Calculated properties

MnBO3 (P-1) was studied in r2SCAN+U, where its energy above the convex hull equals 12 meV/atom and its D_calc equals 4.14 g/cc. Within r²SCAN, La7AsN5 (Cmcm) is found to have an average Bader volume of La of 22.2 Å3, an average Bader volume of As of 32.9 Å3 and an average Bader volume of N of 16.9 Å3. calcium digermanide (P-3m1) was studied in r2SCAN+SOC (remark: The undoped crystal's own electrons and holes change the coefficient by 10 μV/K or more up to 10²⁰ per cm³ at 300 K, up to 10²⁰ at 600 K and up to 10²⁰ at 900 K, and the second set's often at heavier doping and lower temperature too. Those values, of which some even have their sign reversed, hang on the overlap, and on giving electrons and holes the same relaxation time. r2SCAN can close a real gap. HSE06 gives these bands no gap), where its conductivity-to-relaxation-time ratio (undoped, a direction, 300 K) equals 46 ×10¹⁸ per Ω m s, its conductivity-to-relaxation-time ratio (undoped, a direction, 600 K) equals 46 ×10¹⁸ per Ω m s and its conductivity-to-relaxation-time ratio (undoped, a direction, 900 K) equals 48 ×10¹⁸ per Ω m s. In the lab, GaS (P63/mmc) shows a formation enthalpy of -50 kcal/mol, or -1.08 eV/atom (298 K). Within HSE06+D3, beta-gallium(II) sulfide is found to have a ΔH_f of -0.8 eV atom⁻¹. Within HSE, KCdSeF (P6_3mc) is found to have a calculated bandgap energy of 2.6 eV. Within GGA-PBEsol, CdGa4Bi4Te (R3m) (under biaxial strain of -1.5% in the (11-20) plane) is found to have a minimum optical phonon frequency ω_min at the Γ point (imaginary modes negative) of 20.05 cm⁻¹. Cd2Hg2SeTe3 (P3m1) was studied in GGA-PBEsol, where its bulk modulus K equals 43 GPa. In experiments on Ag2BiO3 (Pnn2), the volume is 15.10 Å³/atom (diffraction). Within r²SCAN, Ag2BiO3 (Pnn2) is found to have an average volume per atom of 15 Å³/atom. Measurements on YbAgGe (P-62m) find a = 7.05, c = 4.14 Å (hexagonal ZrNiAl-type, 300 K, diffraction). Within SCAN, YbAgGe (P-62m) is found to have an a-axis lattice constant of 6.988 Å and a c of 4.246 Å. Within r²SCAN, Sc2AgIn3 (Pmm2) is found to have an average Sc Bader charge of 1.36 e, an average Ag Bader charge of -0.76 e and an average In Bader charge of -0.65 e. Within r²SCAN, Y4Pd3Ga (Pmm2) is found to have a ΔH_f of -0.9 eV atom⁻¹. Within r2SCAN+D3(BJ)-ATM, C4H12I6O4Ta2 (P-1) is found to have a ΔH_f of -0.8 eV atom⁻¹.